{"formula": "Pd5CaSrGe2", "sg": "P4/mmm", "xc": "r²SCAN", "mean atomic volume [A^3/atom]": 18.8}
{"formula": "SnPb2S3", "sg": "Immm", "xc": "r²SCAN", "mean atomic volume [A^3/atom]": 26.0}
{"formula": "InCuSeS", "sg": "I212121", "xc": "HSE06", "mean atomic volume [A^3/atom]": 23.1}
{"formula": "Bi2Pd3Sb2", "sg": "C2/m", "xc": "r²SCAN", "mean atomic volume [A^3/atom]": 23.3}
{"formula": "Sc4GeSiN2", "sg": "P-6m2", "xc": "r²SCAN", "mean atomic volume [A^3/atom]": 15.2}
{"formula": "PbB4O7 (lead tetraborate)", "sg": "Pmn21", "xc": "SCAN", "mean atomic volume [A^3/atom]": 8.5, "measured": "volume = 8.58 Å³/atom (293 K, diffraction)"}
{"formula": "InScSb2Se6", "sg": "Pm", "xc": "HSE06+D3(BJ)", "mean atomic volume [A^3/atom]": 24.9}
{"formula": "HgNa2F6", "sg": "Pnnm", "xc": "r²SCAN", "mean atomic volume [A^3/atom]": 15.8}
{"formula": "Ti2N2S", "sg": "P-3m1", "xc": "r²SCAN", "mean atomic volume [A^3/atom]": 12.1}
{"formula": "Ta2ZrC", "sg": "Cmmm", "case": "(001)-plane biaxial strain: +1%", "xc": "PET-OMat-S (machine-learned potential)", "mean atomic volume [A^3/atom]": 16.7}
{"formula": "ScAuSr2O4", "sg": "I4/mcm", "xc": "r²SCAN", "mean atomic volume [A^3/atom]": 16.5}
{"formula": "WNbTa2", "sg": "P4/mmm", "xc": "r²SCAN", "mean atomic volume [A^3/atom]": 17.4}
{"formula": "Sc3CSF", "sg": "P21/m", "xc": "r²SCAN", "mean atomic volume [A^3/atom]": 15.5}
{"formula": "ScRbSbH", "sg": "P3m1", "xc": "GAM", "mean atomic volume [A^3/atom]": 33.2}
{"formula": "Au5Sc", "sg": "P4/mmm", "xc": "GGA-PBEsol", "mean atomic volume [A^3/atom]": 17.6}
{"formula": "MoNaCsCl6", "sg": "P312", "xc": "r²SCAN+rVV10", "mean atomic volume [A^3/atom]": 33.0}
{"formula": "Sc2BiO", "sg": "P4/nmm", "xc": "r²SCAN", "mean atomic volume [A^3/atom]": 18.7}
{"formula": "V3C", "sg": "Pmmn", "xc": "r²SCAN", "mean atomic volume [A^3/atom]": 11.5}
{"formula": "Sn3Se4Te2", "sg": "P-3m1", "xc": "rVV10", "remark": "doubtful: two programs disagree under rVV10", "mean atomic volume [A^3/atom]": 28.7}
{"formula": "Os2TaTi", "sg": "Fm-3m", "xc": "r²SCAN+rVV10", "mean atomic volume [A^3/atom]": 15.2}
{"formula": "NiDyGe", "sg": "Pnma", "xc": "r²SCAN", "mean atomic volume [A^3/atom]": 17.5}
{"formula": "MgScPt", "sg": "Cmcm", "case": "-4.5% biaxial strain in the (001) plane", "xc": "GGA-PBEsol", "mean atomic volume [A^3/atom]": 17.6}
{"formula": "Ni2In-type Mg2Sn", "sg": "P63/mmc", "xc": "PBEsol+D3", "mean atomic volume [A^3/atom]": 22.6, "measured": "Mg2Sn (Fm-3m): volume = 25.73 Å³/atom (diffraction)"}
{"formula": "Al2NiV", "sg": "P4/mmm", "xc": "r²SCAN", "mean atomic volume [A^3/atom]": 13.3}
{"formula": "Ta4Nb2MoWCo4", "sg": "Amm2", "xc": "GGA-PBEsol", "mean atomic volume [A^3/atom]": 14.7}
{"formula": "Mo2MgSe7", "sg": "P21/c", "xc": "r²SCAN+rVV10", "mean atomic volume [A^3/atom]": 22.8}
{"formula": "SnMg2F6", "sg": "P-62m", "case": "+1% uniaxial strain along [0001]", "xc": "LDA", "mean atomic volume [A^3/atom]": 12.9}
{"formula": "Ca5SrO6", "sg": "C2/m", "xc": "r²SCAN", "mean atomic volume [A^3/atom]": 14.3}
{"formula": "Bi3PbPt4HfY3", "sg": "P-4m2", "xc": "r²SCAN", "mean atomic volume [A^3/atom]": 24.4}
{"formula": "GaNi2Mg", "sg": "P4/mmm", "xc": "r²SCAN", "mean atomic volume [A^3/atom]": 12.6}
{"formula": "baddeleyite-type titanium dioxide", "sg": "P21/c", "case": "(001)-plane biaxial strain: +3%", "xc": "GGA-PBEsol", "mean atomic volume [A^3/atom]": 10.0, "measured": "unstrained TiO2 (P21/c): volume = 8.68 Å³/atom (diffraction)"}
{"formula": "In3Ag2Y3", "sg": "P-62m", "xc": "r²SCAN", "mean atomic volume [A^3/atom]": 24.6}